Calculated properties

When Ag1 F12 Os2 (P-1, triclinic) is calculated with r2SCAN+rVV10, the Ag 4d projected DOS at the Fermi level (states/eV per Ag atom) is 0.99, the Os 5d projected DOS at the Fermi level (states/eV per Os atom) is 0.79 and the F 2p projected DOS at the Fermi level (states/eV per F atom) is 0.15.
We ran r2SCAN+U+rVV10 on Cl8 Mn3 Na1 (C2/m, monoclinic) and found that its energy cost of exfoliation per unit area (ΔE_exf) is 11.5 meV Å⁻², its exfoliation energy is 46 meV atom⁻¹, its E_exf (lower-energy stacking) is 11.9 meV Å⁻² and its ionization potential (IP) of the isolated layer is 7.10 eV.
When the (001) surface of W3Mo (P2/m) (ending in half a plane of Mo over W) is calculated with DFT (r2SCAN), the out-of-plane displacement of outer molybdenum atoms (positive away from the slab centre) is -0.22 Å.
When PdCu on top of AlGaSb2(001) is calculated with r2SCAN with HSE06 band edges (remark: this method failed its lab check), the Schottky barrier to the conduction band is 0.55 eV and the Schottky barrier to the valence band is 0.30 eV.
We ran DFT (r2SCAN) on RbAsO2 (rubidium metaarsenite) (Pbcm, orthorhombic) (at 300 K) and found that its third-order anharmonic force in classically sampled thermal configurations as a percent of the harmonic force is 18, its four-phonon percentage of the total scattering rate of heat-carrying phonons is 21 and its coherence contribution to lattice thermal conductivity in percent is 9.
We ran DFT (r2SCAN) on Cd2 I6 Zn1 (P21/c, monoclinic) and found that its computed electronic band gap is 2.67 eV.
When Ag1 Cr1 Mo2 O8 (P-3m1, trigonal) is calculated with r2SCAN+U, the energy above the ground-state hull is 27 meV atom⁻¹ and the mass per unit volume is 4.54 g/cc.
When a sheet of GaCl (C2/m) (4 layers) is calculated with r2SCAN+D3(BJ), the cleavage energy is 0.21 J/m2.
We ran DFT (r2SCAN) on CaLa2Mg5 (I4/mmm) and found that its lightness in the CIE L*a*b* color space is 84, its CIE 1976 a* coordinate is -2, its colour coordinate b* is 6 and its CIELAB chroma C* is 6.
When negative charge carriers (e⁻) in Cu2 Mo1 Te4 (I-42m, tetragonal) is calculated with r2SCAN with spin–orbit coupling (remark: The undoped crystal's own electrons and holes change the coefficient by 10 μV/K or more up to 10¹⁹ per cm³ at 600 K and up to 10²⁰ at 900 K, and the second set's often at heavier doping and lower temperature too. Those values, of which some even have their sign reversed, hang on the gap, and on giving electrons and holes the same relaxation time. r2SCAN usually makes a gap too narrow. HSE06 gives these bands a gap of 0.71 eV), the Seebeck coefficient S at room temperature and doping concentration 1e+18 cm⁻³ is -591 uV/K, the Seebeck coefficient S at room temperature and doping concentration 1e+19 cm⁻³ is -395 uV/K, the Seebeck coefficient S at room temperature and doping concentration 1e+20 cm⁻³ is -212 uV/K and the Seebeck coefficient S at room temperature and doping concentration 1e+21 cm⁻³ is -81 uV/K.
When C3 V5 Zn2 (R-3m, rhombohedral) is calculated with DFT (r2SCAN), the volume is 11.3 Å³/atom.
When Au8 Ca3 Sn1 (R3m, rhombohedral) is calculated with DFT (r2SCAN), the Ca 3d projected DOS at the Fermi level (states/eV per Ca atom) is 0.22, the Au 5d projected DOS at the Fermi level (states/eV per Au atom) is 0.067, the Sn 5s projected DOS at the Fermi level (states/eV per Sn atom) is 0.073 and the Sn 5p projected DOS at the Fermi level (states/eV per Sn atom) is 0.52.
When BaO (P63/mmc) is calculated with DFT (PBEsol), the mass per unit volume is 6.27 g/cc and the energy relative to the most stable decomposition products is -458 meV atom⁻¹. In experiments on BaO (halite type, Fm-3m), the density is 6.02 g/cm³.
When a Fe atom occupying a Ru lattice site in Ni1 Rh1 Ru1 Ta1 (Pmmm, orthorhombic) (1 in 8) is calculated with DFT (r2SCAN), the unit-cell edge length a is 3.683 Å, the cell length b is 3.824 Å, the c-axis lattice parameter is 3.881 Å, the average distance from the dopant site to its 12 nearest neighbors is 2.680 Å and the ΔV_atom/V_atom is -0.219 %.
We ran HSE06 with spin–orbit coupling on negative charge carriers (e⁻) in Al1 Ga1 Mg1 Se4 (I-4, tetragonal) and found that its (S²σ/τ)_max at room temperature is 5.0 ×10¹⁰ W/(m K² s), its (S²σ/τ)_max at T = 600 K is 17 ×10¹⁰ W/(m K² s) and its (S²σ/τ)_max at T = 900 K is 35 ×10¹⁰ W/(m K² s).
We ran r2SCAN+rVV10 on Ge1 Mn1 Te4 Tl2 (I-42m, tetragonal) and found that its paramagnetic Curie temperature θp is -130 K.
When Bi7 O18 Ta3 (C2/m, monoclinic) is calculated with DFT (r2SCAN) (remark: has imaginary modes; without LO-TO splitting), the highest-frequency Γ mode without LO–TO splitting is 912 1/cm.
When Pd3Pt2Ga2 (C2/m) is calculated with DFT (r2SCAN), the electronic density of states N(EF) with SO coupling is 0.47 per eV per atom.
When Al3 N4 Y1 (Pm-3m, cubic) is calculated with hybrid DFT (HSE06), the formation energy is -1.04 eV per atom.
When Ho3NSe3 (C2/c) is calculated with DFT (r2SCAN), the conduction-band density-of-states effective mass is 0.55 m₀, the 300 K effective density of conduction-band states NC is 1e+19 cm⁻³, the energy difference between the first and second conduction bands is 0.22 eV, the hole effective mass is 0.63 m₀, the density of states effective mass of holes is 0.68 m₀ and the valence-band effective DOS at room temperature is 1.4e+19 cm⁻³.
When HfWCN (P3m1) is calculated with DFT (PBEsol), the density of states within about 0.2 eV of the Fermi energy is 0.329 states/eV per atom.
We ran DFT (r2SCAN) on Ir1 Mg2 Zn6 (P42/mnm, tetragonal) and found that its reflectance dip wavelength is 430 nm and its dip reflectivity R_dip is 58 %.
We ran r2SCAN+rVV10 on Cd1 Cu2 Ge1 Se1 Te3 (Cm, monoclinic) and found that its energy above the ground-state hull is 25 meV atom⁻¹, its cohesive energy per atom is 3.22 eV per atom, its mass per unit volume is 6.00 g/cc and its DFT+SOC formation energy is -0.236 eV per atom.
When Hf3 Mg5 (I4/mmm, tetragonal) is calculated with DFT (PBEsol), the volume is 21.2 Å³/atom.
We ran HSE12s on Mg2 O1 Sc6 (Fm-3m, cubic) (-4.5% biaxial strain in the (110) plane, other dimensions held) and found that its computed electronic band gap is 0.00 eV.
When CsAs2Se3 (Pnma) is calculated with r2SCAN+rVV10, the formation energy is -0.56 eV per atom.
We ran r2SCAN+rVV10 on Cu2 Ni1 Te4 Zn1 (I-42m, tetragonal) and found that its electronic density of states N(EF) with SO coupling is 0.64 per eV per atom.
When Co2 Cu1 Ni2 (P-3m1, trigonal) is calculated with DFT (r2SCAN), the volume is 10.8 Å³/atom.
When Ag3 Na1 S8 Sc4 (R-3m, rhombohedral) is calculated with DFT (r2SCAN), the net magnetic moment μ is 0.00 μ_B/atom.
When Ag2 S2 Se2 Si1 Sr1 (C2, monoclinic) is calculated with DFT (r2SCAN), the electronic contribution to the dielectric constant is 6.16, the ε_ion is 7.30, the optical index n is 2.48, the double refraction is 0.246, the electronic zero-frequency reflectivity R(0) is 0.181 and the electronic polarisability is 28.5 Å³ per formula unit.
We ran hybrid DFT (HSE06) on SnTe (tin(II) telluride) (R3m, rhombohedral) and found that its electronic contribution to the dielectric constant is 38.8, its optical index n is 6.23, its double refraction is 0.158, its electronic zero-frequency reflectivity R(0) is 0.523 and its electronic polarisability is 14.1 Å³ per formula unit. In experiments on SnTe (Fm-3m), the electronic permittivity is 45 and the refractive index is 6.5.
When Cr1 Fr2 S2 (Ibam, orthorhombic) is calculated with r2SCAN+rVV10, the energy above the ground-state hull is 6 meV atom⁻¹, the mass per unit volume is 5.60 g/cc and the DFT+SOC formation energy is -1.113 eV per atom.